DFT results

a learned potential, on a structure that the potential relaxed and DFT didn't predicts that SrAlH$_{2}$BO$_{5}$ (P2$_{1}$2$_{1}$2$_{1}$) has an equilibrium volume V$_{0}$ from ML force field relaxation only (no DFT relaxation) of 9.00 Å3/atom, a ΔE$_{f}$ with both energy and relaxation from an ML potential instead of DFT of -2.555 eV/atom and a MLP-predicted formation energy with respect to competing phases for a structure relaxed by the MLP only, without DFT of 98 meV/atom.
a learned potential, on a structure that the potential relaxed and DFT didn't predicts that Mo$_{4}$OsSi$_{10}$ (molybdenum osmium silicide) (I4/m) has an equilibrium volume V$_{0}$ from ML force field relaxation only (no DFT relaxation) of 13.22 Å3/atom, a ΔE$_{f}$ with both energy and relaxation from an ML potential instead of DFT of -0.369 eV/atom and a MLP-predicted formation energy with respect to competing phases for a structure relaxed by the MLP only, without DFT of 83 meV/atom.
a learned potential, on a structure that the potential relaxed and DFT didn't predicts that ZrPb$_{2}$ intermetallic (Fddd) has an equilibrium volume V$_{0}$ from ML force field relaxation only (no DFT relaxation) of 24.15 Å3/atom, a ΔE$_{f}$ with both energy and relaxation from an ML potential instead of DFT of -0.192 eV/atom and a MLP-predicted formation energy with respect to competing phases for a structure relaxed by the MLP only, without DFT of 47 meV/atom.
a learned potential, on a structure that the potential relaxed and DFT didn't gives tantalum disilicide (TaSi$_{2}$) (Cmcm) an equilibrium volume V$_{0}$ from ML force field relaxation only (no DFT relaxation) of 14.82 Å3/atom, a ΔE$_{f}$ with both energy and relaxation from an ML potential instead of DFT of -0.268 eV/atom and a MLP-predicted formation energy with respect to competing phases for a structure relaxed by the MLP only, without DFT of 210 meV/atom. Measurements on TaSi2 (P6222) find a formation enthalpy of -27.9 kcal/mol, or -0.403 eV/atom (298 K). Measurements on TaSi2 (P6422) find a volume of 14.47 Å³/atom (diffraction).
a learned potential, on a structure that the potential relaxed and DFT didn't predicts that SrSi4O9 (C2) has an equilibrium volume V$_{0}$ from ML force field relaxation only (no DFT relaxation) of 14.01 Å3/atom, a ΔE$_{f}$ with both energy and relaxation from an ML potential instead of DFT of -3.225 eV/atom and a MLP-predicted formation energy with respect to competing phases for a structure relaxed by the MLP only, without DFT of 46 meV/atom.
a learned potential, on a structure that the potential relaxed and DFT didn't gives W$_{4}$NiH$_{5}$ (tungsten nickel hydride) (R-3m) an equilibrium volume V$_{0}$ from ML force field relaxation only (no DFT relaxation) of 8.30 Å3/atom, a ΔE$_{f}$ with both energy and relaxation from an ML potential instead of DFT of 0.181 eV/atom and a MLP-predicted formation energy with respect to competing phases for a structure relaxed by the MLP only, without DFT of 197 meV/atom.